Computed values

| Compound | Space group | Case | Functional | Result | observed |
|---|---|---|---|---|---|
| YGa2 | P6/mmm, #191 | +1.2% equibiaxial strain in (0001) | AM05 | density of states N(E) averaged over approximately E_F ± 0.2 eV 0.483 states/eV per atom; average Fermi velocity 5.765 10⁵ m/s; ⟨σ_∥⟩ (tension positive) 1.796 GPa | - |
| Ti2ReTc | Fm-3m, #225 | - | r2SCAN | bulk modulus 230 GPa | - |
| Dy5Ir6Sb6 | Im-3m, #229 | - | PBE | volume 21.1 Å^3/atom | - |
| silver monoiodide | P3m1, #156 | - | r2SCAN | volume 32.7 Å^3/atom | AgI (P6mm): volume = 34.45 Å³/atom (diffraction) |
| osmium diselenide | Pa-3, #205 | neutral Os_Se, 24-atom host supercell, Os-rich regime | PET-OMAD-S (machine-learned potential) | ΔE_f 2.96 eV | - |
| Cs2Au2Sb | P-3m1 | - | r2SCAN | magnetization M 0.00 μB/atom | - |
| Ca2Zn2HfN4 | C2/m, #12 | - | r2SCAN | magnetization M 0.00 μB/atom | - |
| MnAg2P2 | P-3m1, #164 | - | r2SCAN | density 6.42 g/cm^3; energy relative to competing phases 279 meV per atom; cohesion energy 3.13 eV/atom; electronic density of states at the Fermi level N(E_F) 0.33 per eV per atom | - |